Calculated properties

compound  space group  case  theory  result  lab value
GaP  Cmc2₁  -  PET-OMAD-S (machine-learned potential)  average linear thermal expansion coefficient at 300 K 5.549 10⁻⁶/K; mode-averaged Grüneisen parameter at T = 300 K 0.715; Cp(300 K) 44.10 J/(mol K); standard entropy at 298.15 K 54.84 J/(mol K)  GaP (F-43m): Grüneisen parameter = 0.76 (high-temperature value, thermal expansion), standard entropy = 12.5 cal/(mol K) (298 K); GaP (cubic, F-43m): heat capacity = 43.8 J/(mol K); GaP (zincblende, F-43m): linear thermal expansion coefficient = 5.3 10⁻⁶/K (single crystal, 300 K, n-type, 1-8e16 cm-3)
spinel TiS₂  -  -  DFT-PBEsol  average linear thermal expansion coefficient at 300 K 14.91 10⁻⁶/K; mode-averaged Grüneisen parameter at T = 300 K 1.213; Cp(300 K) 67.74 J/(mol K); standard entropy at 298.15 K 76.83 J/(mol K)  TiS2 (C6, P-3m1): linear thermal expansion coefficient = 9.6 10⁻⁶/K (along a, 298 K, Ti1+xS2, x near 0); TiS2 (P-3m1): heat capacity = 67.35 J/(mol K) (298.15 K, adiabatic calorimetry); TiS2 (α, P-3m1): standard entropy = 18.73 cal/(mol K) (298 K)
Cu₂GaBS₄  I4̄  -  DFT-r2SCAN  average linear thermal expansion coefficient at 300 K 8.457 10⁻⁶/K; mode-averaged Grüneisen parameter at T = 300 K 1.251; Cp(300 K) 169.36 J/(mol K); standard entropy at 298.15 K 200.16 J/(mol K)  -
Mg3NSb  Pm-3m  -  DFT-PBEsol  average linear thermal expansion coefficient at 300 K 13.77 10⁻⁶/K; mode-averaged Grüneisen parameter at T = 300 K 1.574; Cp(300 K) 110.50 J/(mol K); standard entropy at 298.15 K 124.80 J/(mol K)  -
defect chalcopyrite ZnGa₂Se₄  -  -  PET-OMAD-S (machine-learned potential)  average linear thermal expansion coefficient at 300 K 10.66 10⁻⁶/K; mode-averaged Grüneisen parameter at T = 300 K 0.784; Cp(300 K) 166.53 J/(mol K); standard entropy at 298.15 K 254.66 J/(mol K)  ZnGa2Se4 (phase not stated): heat capacity = 166.6 J/(mol K) (300 K, smoothed values)
FeSi  Pm3̄m  -  PET-OMAD-S (machine-learned potential)  average linear thermal expansion coefficient at 300 K 10.04 10⁻⁶/K; mode-averaged Grüneisen parameter at T = 300 K 2.103; Cp(300 K) 43.02 J/(mol K); standard entropy at 298.15 K 39.22 J/(mol K)  FeSi (P213): linear thermal expansion coefficient = 12.7 10⁻⁶/K (293 to 1343 K), heat capacity = 11.6 cal/(mol K) (293 K), standard entropy = 11 cal/(mol K) (298 K)
Mg4PtAu3Sb4  P-43m  -  DFT-PBEsol  average linear thermal expansion coefficient at 300 K 12.86 10⁻⁶/K; mode-averaged Grüneisen parameter at T = 300 K 1.828; Cp(300 K) 293.3 J/(mol K); standard entropy at 298.15 K 454.7 J/(mol K)  -
cubic BAs  F-43m  -  DFT-r2SCAN  average linear thermal expansion coefficient at 300 K 4.067 10⁻⁶/K; mode-averaged Grüneisen parameter at T = 300 K 0.843; Cp(300 K) 34.16 J/(mol K); standard entropy at 298.15 K 30.62 J/(mol K)  linear thermal expansion coefficient = 4.2 10⁻⁶/K (298 K, X-ray diffraction), Grüneisen parameter = 0.82 (295 K, from measured expansion), heat capacity = 31.4 J/(mol K) (zincblende, 300 K), standard entropy = 31.5 J/(mol K) (298 K)
fcc Ru  -  -  PET-OMAD-S (machine-learned potential)  average linear thermal expansion coefficient at 300 K 7.383 10⁻⁶/K; mode-averaged Grüneisen parameter at T = 300 K 2.480; Cp(300 K) 23.89 J/(mol K); standard entropy at 298.15 K 30.33 J/(mol K)  Ru (P63/mmc): linear thermal expansion coefficient = 6.7 10⁻⁶/K (polycrystal, 273 to 373 K), standard entropy = 6.839 cal/(mol K) (298.15 K); Ru (hexagonal, P63/mmc): heat capacity = 24.1 J/(mol K) (298 K)
NaCl-type SnSe  -  -  PET-OMAD-S (machine-learned potential)  average linear thermal expansion coefficient at 300 K 22.45 10⁻⁶/K; mode-averaged Grüneisen parameter at T = 300 K 2.367; Cp(300 K) 51.40 J/(mol K); standard entropy at 298.15 K 96.44 J/(mol K)  SnSe (Pnma): standard entropy = 86.2 J/(mol K) (298 K); SnSe (orthorhombic, Pnma): heat capacity = 12.7 cal/(mol K) (300 K)
monoclinic AlGaO₃  C2/m  -  DFT-PBEsol  average linear thermal expansion coefficient at 300 K 4.933 10⁻⁶/K; mode-averaged Grüneisen parameter at T = 300 K 0.926; Cp(300 K) 87.60 J/(mol K); standard entropy at 298.15 K 75.50 J/(mol K)  -
strontiofluorite (SrF₂)  -  relaxed from Pnma  PET-OMAD-S (machine-learned potential)  average linear thermal expansion coefficient at 300 K 18.89 10⁻⁶/K; mode-averaged Grüneisen parameter at T = 300 K 1.761; Cp(300 K) 70.20 J/(mol K)  linear thermal expansion coefficient = 18.1 10⁻⁶/K (fluorite, single crystal), Grüneisen parameter = 1.65 (high-temperature value, thermal expansion), heat capacity = 69.9 J/(mol K) (295 K)
AgIn₂  Fm3̄m  -  DFT-r2SCAN  average linear thermal expansion coefficient at 300 K 22.92 10⁻⁶/K; mode-averaged Grüneisen parameter at T = 300 K 2.165; Cp(300 K) 77.49 J/(mol K); standard entropy at 298.15 K 143.04 J/(mol K)  -
Cu  Fm3̄m  -  DFT-PBEsol  average linear thermal expansion coefficient at 300 K 14.09 10⁻⁶/K; mode-averaged Grüneisen parameter at T = 300 K 2.011; Cp(300 K) 24.25 J/(mol K); standard entropy at 298.15 K 31.44 J/(mol K)  linear thermal expansion coefficient = 17.6 10⁻⁶/K (fcc, 273 to 573 K), Grüneisen parameter = 2 (fcc), heat capacity = 24.5 J/(mol K) (fcc, 293 K), standard entropy = 33.15 J/(mol K) (298.15 K)
B2 ScRu  Pm3̄m  -  DFT-PBEsol  average linear thermal expansion coefficient at 300 K 8.944 10⁻⁶/K; mode-averaged Grüneisen parameter at T = 300 K 1.682; Cp(300 K) 48.52 J/(mol K); standard entropy at 298.15 K 63.20 J/(mol K)  -
thortveitite (Sc₂Si₂O₇)  C2/m  -  DFT-r2SCAN  average linear thermal expansion coefficient at 300 K 2.131 10⁻⁶/K; mode-averaged Grüneisen parameter at T = 300 K 0.459; Cp(300 K) 181.7 J/(mol K); standard entropy at 298.15 K 158.1 J/(mol K)  linear thermal expansion coefficient = 5.4 10⁻⁶/K (polycrystal, 295 to 1523 K, dilatometry up to 1250 °C)
CaLaPb₆  Fm3̄m  -  DFT-PBEsol  average linear thermal expansion coefficient at 300 K 18.93 10⁻⁶/K; mode-averaged Grüneisen parameter at T = 300 K 1.955; Cp(300 K) 206.72 J/(mol K); standard entropy at 298.15 K 426.16 J/(mol K)  -
TiSn3O8  C222  -  DFT-PBEsol  average linear thermal expansion coefficient at 300 K 2.296 10⁻⁶/K; mode-averaged Grüneisen parameter at T = 300 K 0.474; Cp(300 K) 225.8 J/(mol K); standard entropy at 298.15 K 222.6 J/(mol K)  -
half-Heusler MgCuSb  F4̄3m  -  DFT-PBEsol  average linear thermal expansion coefficient at 300 K 15.77 10⁻⁶/K; mode-averaged Grüneisen parameter at T = 300 K 1.756; Cp(300 K) 72.99 J/(mol K); standard entropy at 298.15 K 102.63 J/(mol K)  -
rhombohedral GaF₃  -  -  PET-OMAD-S (machine-learned potential)  average linear thermal expansion coefficient at 300 K 22.88 10⁻⁶/K; CTE perpendicular to c at 300 K 35.42 10⁻⁶/K; linear thermal expansivity along c at 300 K -2.202 10⁻⁶/K; mode-averaged Grüneisen parameter at T = 300 K 0.745; Cp(300 K) 83.68 J/(mol K); standard entropy at 298.15 K 88.16 J/(mol K)  heat capacity = 88.8 J/(mol K), standard entropy = 96 J/(mol K) (298.15 K)
fluorite-type CoSi₂  Fm3̄m  -  DFT-PBEsol  average linear thermal expansion coefficient at 300 K 8.071 10⁻⁶/K; mode-averaged Grüneisen parameter at T = 300 K 1.676; Cp(300 K) 64.62 J/(mol K); standard entropy at 298.15 K 60.75 J/(mol K)  linear thermal expansion coefficient = 10.14 10⁻⁶/K, heat capacity = 65.47 J/(mol K) (298.15 K), standard entropy = 15.3 cal/(mol K) (CaF2 type, 298 K)
NiSc  Pm-3m  -  PET-OMAD-S (machine-learned potential)  average linear thermal expansion coefficient at 300 K 13.22 10⁻⁶/K; mode-averaged Grüneisen parameter at T = 300 K 1.704; Cp(300 K) 48.16 J/(mol K); standard entropy at 298.15 K 68.26 J/(mol K)  -
CdCN₂  R3̄m  -  DFT-PBEsol  average linear thermal expansion coefficient at 300 K 10.36 10⁻⁶/K; mode-averaged Grüneisen parameter at T = 300 K 1.266; Cp(300 K) 70.80 J/(mol K); standard entropy at 298.15 K 84.68 J/(mol K)  -
LaY₃  Pm3̄m  -  DFT-PBEsol  average linear thermal expansion coefficient at 300 K 9.128 10⁻⁶/K; mode-averaged Grüneisen parameter at T = 300 K 0.796; Cp(300 K) 103.00 J/(mol K); standard entropy at 298.15 K 190.28 J/(mol K)  -
RuGe  Pm3̄m  -  DFT-r2SCAN  average linear thermal expansion coefficient at 300 K 10.11 10⁻⁶/K; mode-averaged Grüneisen parameter at T = 300 K 2.453; Cp(300 K) 48.16 J/(mol K); standard entropy at 298.15 K 61.54 J/(mol K)  -
HfS₂  Fd3̄m  -  PET-OMAD-S (machine-learned potential)  average linear thermal expansion coefficient at 300 K 6.862 10⁻⁶/K; mode-averaged Grüneisen parameter at T = 300 K 0.540; Cp(300 K) 68.40 J/(mol K); standard entropy at 298.15 K 92.28 J/(mol K)  -
wurtzite InN  P6₃mc  -  PET-OMAD-S (machine-learned potential)  average linear thermal expansion coefficient at 300 K 4.351 10⁻⁶/K; mode-averaged Grüneisen parameter at T = 300 K 0.805; Cp(300 K) 39.52 J/(mol K); standard entropy at 298.15 K 47.02 J/(mol K)  linear thermal expansion coefficient = 3.83 10⁻⁶/K, heat capacity = 41.8 J/(mol K) (wurtzite, 300 K), standard entropy = 43.5 J/(mol K) (hexagonal, 298 K)
Ba3SrSi8  R32  -  DFT-r2SCAN  average linear thermal expansion coefficient at 300 K 11.36 10⁻⁶/K; mode-averaged Grüneisen parameter at T = 300 K 1.318; Cp(300 K) 277.2 J/(mol K); standard entropy at 298.15 K 378.0 J/(mol K)  -
Nb₆PdRh  Pm3̄  -  PET-OMAD-S (machine-learned potential)  average linear thermal expansion coefficient at 300 K 7.298 10⁻⁶/K; mode-averaged Grüneisen parameter at T = 300 K 1.665; Cp(300 K) 194.16 J/(mol K); standard entropy at 298.15 K 293.76 J/(mol K)  -
Mo6AlGe  Pm-3  -  DFT-r2SCAN  average linear thermal expansion coefficient at 300 K 6.006 10⁻⁶/K; mode-averaged Grüneisen parameter at T = 300 K 1.752; Cp(300 K) 185.84 J/(mol K); standard entropy at 298.15 K 214.56 J/(mol K)  -
LaYSe₂  P4/mmm  -  PET-OMAD-S (machine-learned potential)  average linear thermal expansion coefficient at 300 K 15.56 10⁻⁶/K; mode-averaged Grüneisen parameter at T = 300 K 2.310; Cp(300 K) 99.36 J/(mol K); standard entropy at 298.15 K 156.88 J/(mol K)  -
zinc-blende CdTe  F4̄3m  external pressure of 1 GPa  PET-OMAD-S (machine-learned potential)  average linear thermal expansion coefficient at 300 K 3.936 10⁻⁶/K; mode-averaged Grüneisen parameter at T = 300 K 0.436; Cp(300 K) 48.68 J/(mol K); standard entropy at 298.15 K 94.24 J/(mol K)  CdTe (F-43m) at ambient pressure: linear thermal expansion coefficient = 4.9 10⁻⁶/K (300 K), Grüneisen parameter = -0.85 (limit T to 0 K, from thermal data), heat capacity = 50.64 J/(mol K) (300 K, handbook value), standard entropy = 100.4 J/(mol K) (298 K)